Q: What does r²SCAN give for La2Rh3Al5 [Ibam]?
A: The unscreened plasma energy of free electrons is 2.42 eV, the least unscreened plasma energy over polarisations is 2.07 eV, the lowest plasmon is 14.41 eV, the plasmonic quality −ε1/ε2 at 633 nm is 0.08, the sunlight absorbed by an opaque piece is 45 % and the daylight through a 10 nm film is 32 %.

Task: estimate the DD-RSH-CAM result for sodalite-type C4A3.
Answer: calculated widest gap near the Fermi level 7.974 eV and calculated gap between filled and empty levels 7.974 eV

Task: estimate the HSE06 + spin-orbit coupling result for n-type conduction in HgGeSe [Pmn21].
Answer: Seebeck coefficient at 900 K (doping 1e+18 per cm³) -133 μV/K, Seebeck coefficient at 900 K (doping 1e+19 per cm³) -252 μV/K and Seebeck coefficient at 900 K (doping 1e+20 per cm³) -175 μV/K

Q: What does r²SCAN give for Cs2P2SO5 [Imm2] (-1% biaxial strain in the (001) plane)?
A: The volume is 23.5 Å³/atom.

Q: What does r2SCAN+rVV10 give for WB2(10-12) (P63/mmc) with an In(101) (I4/mmm) overlayer, lattice match 2?
A: The work of separation is 2.06 J/m², the shortest distance across is 2.44 Å and the contact potential is -0.859 eV.

Task: estimate the HSE06 result for N_i in melt-quenched amorphous O66.67Zr33.33 (remark: this method failed its lab check; a learned potential made the glass).
Answer: standard deviation over sites of the transition level above valence band (+1/0) 0.22 eV, standard deviation over sites of the transition level above valence band (0/-1) 0.28 eV, standard deviation over sites of the transition level above valence band (-1/-2) 0.23 eV, standard deviation over sites of the transition level above valence band (-2/-3) 0.34 eV, standard deviation over sites of the transition level above valence band (+1/-1) 0.21 eV and standard deviation over sites of the transition level above valence band (-1/-3) 0.22 eV

Q: What does r2SCAN+rVV10 give for Y3TeBr7 [Cm]?
A: The energy above hull is 31 meV/atom, the cohesive energy is 4.39 eV/atom, the density is 4.16 g/cm³ and the formation energy with spin-orbit coupling is -2.028 eV/atom.

Q: What does r2SCAN+rVV10 give for melt-quenched amorphous HfO2-Sc2O3 (molar ratio 76.5:23.5) (remark: a learned potential made the glass)?
A: The mean Born charge (Hf) is 4.94 e, the mean Born charge (O) is -2.50 e and the mean Born charge (Sc) is 3.81 e.

Q: What does r2SCAN+rVV10 shifted to the HSE06 gap give for C12H12N2O4 [Cc]?
A: The refractive index at long wavelengths is 1.75, the electronic permittivity is 3.06, the refractive index at 589 nm is 1.79, the birefringence at long wavelengths is 0.285, the birefringence at 589 nm is 0.329 and the Abbe number is 22.

Q: What does r2SCAN+rVV10 give for C30H34O8 [P-1]?
A: The mean Bader basin volume (C) is 9.4 Å³, the mean Bader basin volume (H) is 6.1 Å³ and the mean Bader basin volume (O) is 13.9 Å³.

Task: estimate the HSE06 result for Ba3Fe2WO9 [P-3m1].
Answer: sizes of the largest moments within atomic spheres (Fe) 3.92 μB

Task: estimate the r²SCAN result for Ba2Hf7O16 [R-3].
Answer: electron Frohlich coupling 3.47, electron polaron binding 272 meV, hole Frohlich coupling 4.69, hole polaron binding 374 meV and mean longitudinal polar phonon 74 meV

Task: estimate the r²SCAN result for Hf3Ni4Sb4 [I-42m].
Answer: elastic constant (C11) 226 GPa, elastic constant (C12) 72.4 GPa, elastic constant (C13) 71.1 GPa, elastic constant (C33) 219 GPa, elastic constant (C44) 67.2 GPa and elastic constant (C66) 73.2 GPa

Experimentally, NiAs2 (Pa-3) has a volume of 16.01 Å³/atom (diffraction).
Task: estimate the SevenNet-l3i5 (machine-learned potential) result for pyrite-type nickel diarsenide [Pa-3].
Answer: volume 16.2 Å³/atom

Q: What does r2SCAN with HSE06 band edges give for N on O's site in two-layer pseudowollastonite (CaSiO3) [C2/c] (site 8f at 0.11 0.31 0.75) (remark: further charges may be stable)?
A: The zero phonon line (electron capture at charge 0) is 4.27 eV, the relaxation energy (electron capture at charge 0) is 1.34 eV, the mean phonon energy (electron capture at charge 0) is 78 meV, the lower bound on the Huang Rhys factor (electron capture at charge 0) is 17.1 and the emission peak if radiative (electron capture at charge 0) is 2.93 eV.

Task: estimate the GGA-PBEsol result for Na2Li2SrP2 [R-3m].
Answer: lowest optical phonon at the zone centre (negative if imaginary) 100.8 cm⁻¹, mean lattice thermal conductivity at 300 K 2.146 W/(m K), lattice thermal conductivity across the c axis at 300 K 2.425 W/(m K), lattice thermal conductivity along the c axis at 300 K 1.588 W/(m K) and mean lattice thermal conductivity at 300 K with a single isotope of each element 2.151 W/(m K)

Q: What does r²SCAN give for YPd5Au2 [I4/mmm]?
A: The reflectance (450 nm) is 53 %, the reflectance (550 nm) is 55 %, the reflectance (633 nm) is 59 % and the reflectance (650 nm) is 60 %.

In the lab, LaMnO3 (Pnma) shows an optical gap of 1.5 eV (roughly, the onset of absorption, between 10 and 300 K, by reflectance and Kramers–Kronig analysis, on a twinned crystal).
Task: estimate the GGA-PBEsol result for LaMnO3 [P4/mbm].
Answer: calculated band gap 0.00 eV

Task: estimate the r²SCAN result for Eu2Zn2As3 [C2/m].
Answer: sunlight absorbed by an opaque piece 65 %, daylight through a 10 nm film 43 %, width of hyperbolic range 0.00 eV and mean interband ε2 from 800 to 2500 nm 8.2

Task: estimate the r2SCAN+U result for Tutton salt K2Ni(SeO4)2·6H2O.
Answer: effective density of valence states at 300 K 3.5e+20 per cm³, distance to the next valence band of its spin 0.00 eV and distance to the valence top of the other spin 0.31 eV

Q: What does r²SCAN give for TiVCAs [P-6m2]?
A: The absorption of a small sphere in water (400 to 700 nm) is 14 μm²/μm³ and the absorption of a small sphere in water (700 to 1350 nm) is 4.3 μm²/μm³.

In the lab, ZnSnAs2 (I-42d) shows a volume of 25.04 Å³/atom (diffraction).
Task: estimate the GGA-PBEsol result for zinc tin diarsenide [Fdd2].
Answer: volume 25.1 Å³/atom

Q: What does r2SCAN with HSE06 band edges give for Hf_i in Hf2(CN2)N2 [P-3m1]?
A: The unpaired electrons (charge +4) is 0.00, the unpaired electrons (charge +2) is 0.00, the unpaired electrons (charge 0) is 0.00, the unpaired electrons (charge -1) is 1, the unpaired electrons (charge -2) is 0.00 and the unpaired electrons (charge -3) is 1.

Q: What does r²SCAN give for Sr2PdPt [P4/mmm]?
A: The states at Fermi level with spin-orbit coupling is 0.26 per eV per atom.